{"compound": "Cu2C3N3H3I2", "space_group": "Cmc21", "method": "r²SCAN", "Vzz at the Cu nucleus [×10²¹ V/m²]": -3.81, "quadrupole asymmetry parameter for copper": 0.83, "magnitude of the Cu quadrupole coupling constant [MHz]": 20.3, "highest zero-field quadrupole resonance frequency of the Cu nuclei [MHz]": 11.2, "Vzz at the I nucleus [×10²¹ V/m²]": -17.9, "quadrupole asymmetry parameter for iodine": 0.05}
{"compound": "Ru4SnTa3", "space_group": "Pmmm, #47", "method": "r²SCAN", "ε1 at 633 nm": 18, "Im(ε) at 633 nm": 24}
{"compound": "C4MnN6", "space_group": "P4_2/mnm, #136", "system": "substitutional B on the C site (B_C), 12.5% B substitution", "method": "GGA-PBEsol", "remark": "not the ground state", "cell spin magnetic moment [μB]": 9, "maximum site-projected spin moment [μB]": 4.155}
{"compound": "AgF6MgRh", "space_group": "P-31c, #163", "method": "HSE", "theoretical direct band gap [eV]": 4.02, "theoretical Eg^SOC [eV]": 3.91}
{"compound": "Ag7PbP3S12", "space_group": "P21/c", "system": "on the r2SCAN structure", "method": "HSE", "remark": "it relaxed far from the starting structure", "theoretical energy band gap [eV]": 2.7, "measured": "Ag7PbP3S12 (monoclinic): band gap = 2.09 eV"}
{"compound": "AuSc5", "space_group": "C2/m, #12", "method": "HSE", "theoretical energy band gap [eV]": 0.0}
{"compound": "AgAl3As2Se2", "space_group": "P-4m2, #115", "system": "Se antisite on the As site (Se_As)", "method": "HSE", "transition level ε(1+/0) measured from the VBM [eV]": 2.03, "transition level ε(1+/0) measured down from the CBM [eV]": 0.03}
{"compound": "β-CdO6P2", "method": "r²SCAN", "cell volume per atom [Å3/atom]": 13, "measured": "CdO6P2 (C2/c): volume = 13.41 Å³/atom (296 K, diffraction)"}
{"compound": "Fe8IrNb3", "space_group": "P3m1, #156", "method": "r²SCAN", "spontaneous magnetization [T]": 1.33, "degree of spin polarisation at the Fermi energy [%]": 7}
{"compound": "Ga2O3", "system": "Pt migration by the interstitial mechanism, β-phase, charge +2", "method": "RPA+ on HSE06's orbitals", "remark": "this method missed its lab check", "barrier height for migration in the [0 1 0] direction [eV]": 1.41}
{"compound": "Mg2SnSiN4", "space_group": "I-4", "method": "PET-OMat-S (machine-learned potential)", "energy difference ΔE with respect to the I-42m ordered configuration [meV/atom]": -23.02}
{"compound": "AsLaSeY", "space_group": "R3m, #160", "method": "r²SCAN+rVV10", "interband part of Im ε(ω) at a photon energy of 3 eV": 5.5, "interband part of Im ε(ω) at a photon energy of 5 eV": 8.4}